Benchmark for tetragonal BaO2

### Heat capacity at 300 K
| source | value | notes |
|---|---|---|
| PET-OMAD-S (machine-learned potential) | 69.24 J/(K mol BaO2) | calculated |
| DFT (r2SCAN) | 68.1 J/(K mol BaO2) | calculated |
| DFT (PBEsol) | 69.3 J/(K mol BaO2) | calculated |
| expt. | 66.9 J/(mol K) | heat capacity, 298 K |
| expt. | 67.3 J/(mol K) | heat capacity, 298.15 K |

### Lattice constant a
| source | value | notes |
|---|---|---|
| hybrid DFT (HSE06) | 3.805 Å | calculated |
| DFT (r2SCAN) | 3.81 Å | calculated |
| DFT (PBEsol) | 3.773 Å | calculated |
| PBE0 | 3.803 Å | calculated |
| BLYP | 3.893 Å | calculated |
| r2SCAN+D3 | 3.797 Å | calculated |
| r2SCAN+rVV10 | 3.791 Å | calculated |
| DFT (PBE) | 3.836 Å | calculated |
| revPBE | 3.866 Å | calculated |
| r2SCANh | 3.803 Å | calculated |
| revPBE+D3 | 3.82 Å | calculated |
| DFT (LDA) | 3.734 Å | calculated |
| B3LYP | 3.857 Å | calculated |
| HSE06+D3 | 3.764 Å | calculated |
| expt. | 3.806 Å | C11 |
| expt. | 5.351 Å | tetragonal |
| expt. | 3.78 Å | diffraction |

### Highest zone-center phonon (calculated without LO-TO splitting)
| source | value | notes |
|---|---|---|
| PBE0 | 962 cm⁻¹ | calculated |
| r2SCANh | 936 cm⁻¹ | calculated |
| MACE-MPA-0+D3(BJ) (machine-learned potential) | 928.5 cm⁻¹ | calculated |
| MACE-MPA-0 (machine-learned potential) | 921.2 cm⁻¹ | calculated |
| vdW-DF2 | 774.7 cm⁻¹ | calculated |
| DFT (PBEsol) | 919.4 cm⁻¹ | calculated |
| r2SCAN+D3(BJ)-ATM | 911 cm⁻¹ | calculated |
| r2SCAN0 | 979 cm⁻¹ | calculated |
| PBE+D3 | 871.8 cm⁻¹ | calculated |
| DFT (LDA) | 939.1 cm⁻¹ | calculated |
| DFT (PBE) | 875 cm⁻¹ | calculated |
| hybrid DFT (HSE06) | 960 cm⁻¹ | calculated |
| DFT (r2SCAN) | 910.8 cm⁻¹ | calculated |
| PET-OMAD-S (machine-learned potential) | 885.1 cm⁻¹ | calculated |
| expt. | 843 cm⁻¹ | powder, Raman |